DFT results

Task: estimate the r2SCAN result for AuPtPdLa₂ in #11.
Answer: unscreened free-carrier plasma energy ħω_p 3.05 eV, unscreened plasma energy (minimum over polarisation directions) 2.47 eV, lowest plasmon energy 10.79 eV, percentage of solar radiation absorbed by an opaque slab 46 %, visible light transmittance of a 10 nm film 30 % and spectral width of the indefinite-permittivity range 0.00 eV

Q: What does r2SCAN give for RuLaSbO in #129?
A: The unscreened free-carrier plasma energy ħω_p is 2.43 eV, the unscreened plasma energy (minimum over polarisation directions) is 0.29 eV, the lowest plasmon energy is 8.28 eV, the percentage of solar radiation absorbed by an opaque slab is 59 %, the visible light transmittance of a 10 nm film is 38 % and the spectral width of the indefinite-permittivity range is 0.19 eV.

Q: What does r2SCAN give for Ni₈ScP₂ in #12?
A: The unscreened free-carrier plasma energy ħω_p is 3.41 eV, the unscreened plasma energy (minimum over polarisation directions) is 2.96 eV, the lowest plasmon energy is 18.82 eV, the plasmonic FOM (−Re ε/Im ε) at 633 nm is 0.34, the percentage of solar radiation absorbed by an opaque slab is 36 % and the visible light transmittance of a 10 nm film is 25 %.

Task: estimate the r2SCAN result for ZnAuPd in #107.
Answer: unscreened free-carrier plasma energy ħω_p 7.07 eV, unscreened plasma energy (minimum over polarisation directions) 6.87 eV, plasmonic FOM (−Re ε/Im ε) at 633 nm 1.3, percentage of solar radiation absorbed by an opaque slab 26 %, visible light transmittance of a 10 nm film 38 % and spectral width of the indefinite-permittivity range 0.00 eV

Task: estimate the r2SCAN result for Zn₂AuBaP in #107.
Answer: unscreened free-carrier plasma energy ħω_p 4.11 eV, unscreened plasma energy (minimum over polarisation directions) 1.88 eV, lowest plasmon energy 12.34 eV, percentage of solar radiation absorbed by an opaque slab 53 %, visible light transmittance of a 10 nm film 29 % and spectral width of the indefinite-permittivity range 0.77 eV

Q: What does r2SCAN give for In₇Sb in #225?
A: The unscreened free-carrier plasma energy ħω_p is 6.85 eV, the lowest plasmon energy is 11.45 eV, the plasmonic FOM (−Re ε/Im ε) at 633 nm is 1.6, the percentage of solar radiation absorbed by an opaque slab is 14 %, the visible light transmittance of a 10 nm film is 13 % and the average interband dielectric loss factor ε″ over the 800–2500 nm band is 94.

Task: estimate the r2SCAN result for La2MgSn9 in P4/mmm.
Answer: unscreened free-carrier plasma energy ħω_p 5.47 eV, lowest plasmon energy 13.32 eV, plasmonic FOM (−Re ε/Im ε) at 633 nm 1.1, percentage of solar radiation absorbed by an opaque slab 21 %, visible light transmittance of a 10 nm film 18 % and spectral width of the indefinite-permittivity range 0.00 eV

Task: estimate the r2SCAN result for Pt₃V₁₂Si in #47.
Answer: unscreened free-carrier plasma energy ħω_p 2.32 eV, unscreened plasma energy (minimum over polarisation directions) 1.90 eV, lowest plasmon energy 15.96 eV, plasmonic FOM (−Re ε/Im ε) at 633 nm 0.16, percentage of solar radiation absorbed by an opaque slab 33 % and visible light transmittance of a 10 nm film 11 %

Q: What does r2SCAN give for Ni in Fm-3m?
A: The unscreened free-carrier plasma energy ħω_p is 7.80 eV, the lowest plasmon energy is 5.11 eV, the plasmonic FOM (−Re ε/Im ε) at 633 nm is 0.58, the percentage of solar radiation absorbed by an opaque slab is 26 %, the visible light transmittance of a 10 nm film is 17 % and the average interband dielectric loss factor ε″ over the 800–2500 nm band is 29.
Experimentally, Ni (Fm-3m) has a plasma energy of 4.88 eV (Drude fit by eye to infrared optical constants).

Q: What does r2SCAN give for Ga₂ZnRuSr in #123?
A: The unscreened free-carrier plasma energy ħω_p is 3.07 eV, the unscreened plasma energy (minimum over polarisation directions) is 2.94 eV, the lowest plasmon energy is 0.81 eV, the extent of the optically clear region above the plasmon energy is 0.14 eV, the percentage of solar radiation absorbed by an opaque slab is 62 % and the visible light transmittance of a 10 nm film is 34 %.

Q: What does r2SCAN give for Al₄IrY in #51?
A: The unscreened free-carrier plasma energy ħω_p is 2.60 eV, the unscreened plasma energy (minimum over polarisation directions) is 2.53 eV, the lowest plasmon energy is 16.30 eV, the percentage of solar radiation absorbed by an opaque slab is 44 %, the visible light transmittance of a 10 nm film is 15 % and the spectral width of the indefinite-permittivity range is 0.00 eV.

Q: What does r2SCAN give for HfMg in #166?
A: The unscreened free-carrier plasma energy ħω_p is 3.90 eV, the unscreened plasma energy (minimum over polarisation directions) is 2.75 eV, the lowest plasmon energy is 14.73 eV, the plasmonic FOM (−Re ε/Im ε) at 633 nm is 0.03, the percentage of solar radiation absorbed by an opaque slab is 37 % and the visible light transmittance of a 10 nm film is 16 %.

Task: estimate the r2SCAN result for Al₄ZnPt₃Sr₂ in #115.
Answer: unscreened free-carrier plasma energy ħω_p 4.68 eV, unscreened plasma energy (minimum over polarisation directions) 3.24 eV, lowest plasmon energy 13.48 eV, plasmonic FOM (−Re ε/Im ε) at 633 nm 0.78, percentage of solar radiation absorbed by an opaque slab 30 % and visible light transmittance of a 10 nm film 31 %

Task: estimate the r2SCAN result for ordered Sr₀.₅Ca₀.₅Pt₅ in #47.
Answer: unscreened free-carrier plasma energy ħω_p 4.87 eV, unscreened plasma energy (minimum over polarisation directions) 4.49 eV, lowest plasmon energy 12.50 eV, plasmonic FOM (−Re ε/Im ε) at 633 nm 0.46, percentage of solar radiation absorbed by an opaque slab 31 % and visible light transmittance of a 10 nm film 22 %

Q: What does r2SCAN give for InMgLa₂ in #225?
A: The unscreened free-carrier plasma energy ħω_p is 2.28 eV, the lowest plasmon energy is 11.05 eV, the plasmonic FOM (−Re ε/Im ε) at 633 nm is 0.09, the percentage of solar radiation absorbed by an opaque slab is 41 %, the visible light transmittance of a 10 nm film is 21 % and the average interband dielectric loss factor ε″ over the 800–2500 nm band is 37.

Task: estimate the r2SCAN result for La₃BC₂Br₂ in #62.
Answer: unscreened free-carrier plasma energy ħω_p 1.63 eV, unscreened plasma energy (minimum over polarisation directions) 0.39 eV, lowest plasmon energy 14.19 eV, percentage of solar radiation absorbed by an opaque slab 64 %, visible light transmittance of a 10 nm film 67 % and spectral width of the indefinite-permittivity range 0.87 eV

Q: What does r2SCAN+rVV10 give for BiSn₄ in #166?
A: The unscreened free-carrier plasma energy ħω_p is 9.61 eV, the unscreened plasma energy (minimum over polarisation directions) is 8.91 eV, the lowest plasmon energy is 13.63 eV, the plasmonic FOM (−Re ε/Im ε) at 633 nm is 1.2, the percentage of solar radiation absorbed by an opaque slab is 14 % and the visible light transmittance of a 10 nm film is 10 %.

Q: What does r2SCAN give for Am₄NpO₁₀ in #139?
A: The unscreened free-carrier plasma energy ħω_p is 1.59 eV, the unscreened plasma energy (minimum over polarisation directions) is 0.88 eV, the percentage of solar radiation absorbed by an opaque slab is 72 %, the visible light transmittance of a 10 nm film is 87 % and the average interband dielectric loss factor ε″ over the 800–2500 nm band is 8.0.

Q: What does r2SCAN give for MgZr2TiN in P4/mmm?
A: The unscreened free-carrier plasma energy ħω_p is 2.83 eV, the lowest plasmon energy is 15.48 eV, the percentage of solar radiation absorbed by an opaque slab is 46 %, the visible light transmittance of a 10 nm film is 25 %, the spectral width of the indefinite-permittivity range is 0.00 eV and the average interband dielectric loss factor ε″ over the 800–2500 nm band is 32.

Q: What does r2SCAN+rVV10 give for KBi2Cl8 in Cmmm?
A: The unscreened free-carrier plasma energy ħω_p is 2.24 eV, the unscreened plasma energy (minimum over polarisation directions) is 0.04 eV, the lowest plasmon energy is 1.73 eV, the interband transition threshold is 3.45 eV, the extent of the optically clear region above the plasmon energy is 1.72 eV and the percentage of solar radiation absorbed by an opaque slab is 75 %.

Task: estimate the r2SCAN result for Al₅Ni in #123.
Answer: unscreened free-carrier plasma energy ħω_p 7.50 eV, unscreened plasma energy (minimum over polarisation directions) 5.85 eV, lowest plasmon energy 16.88 eV, plasmonic FOM (−Re ε/Im ε) at 633 nm 0.81, percentage of solar radiation absorbed by an opaque slab 18 % and visible light transmittance of a 10 nm film 8 %

Q: What does r2SCAN give for AlZnAgMg in #216?
A: The unscreened free-carrier plasma energy ħω_p is 7.49 eV, the lowest plasmon energy is 12.57 eV, the plasmonic FOM (−Re ε/Im ε) at 633 nm is 1.5, the percentage of solar radiation absorbed by an opaque slab is 20 %, the visible light transmittance of a 10 nm film is 13 % and the average interband dielectric loss factor ε″ over the 800–2500 nm band is 50.

Q: What does r2SCAN give for AgIr₃Sc₄ in #123?
A: The unscreened free-carrier plasma energy ħω_p is 3.83 eV, the unscreened plasma energy (minimum over polarisation directions) is 3.70 eV, the lowest plasmon energy is 11.87 eV, the plasmonic FOM (−Re ε/Im ε) at 633 nm is 0.61, the percentage of solar radiation absorbed by an opaque slab is 40 % and the visible light transmittance of a 10 nm film is 41 %.

Q: What does r2SCAN give for GaNi₄Nb in #12?
A: The unscreened free-carrier plasma energy ħω_p is 3.49 eV, the unscreened plasma energy (minimum over polarisation directions) is 2.55 eV, the lowest plasmon energy is 16.21 eV, the percentage of solar radiation absorbed by an opaque slab is 42 %, the visible light transmittance of a 10 nm film is 16 % and the spectral width of the indefinite-permittivity range is 0.00 eV.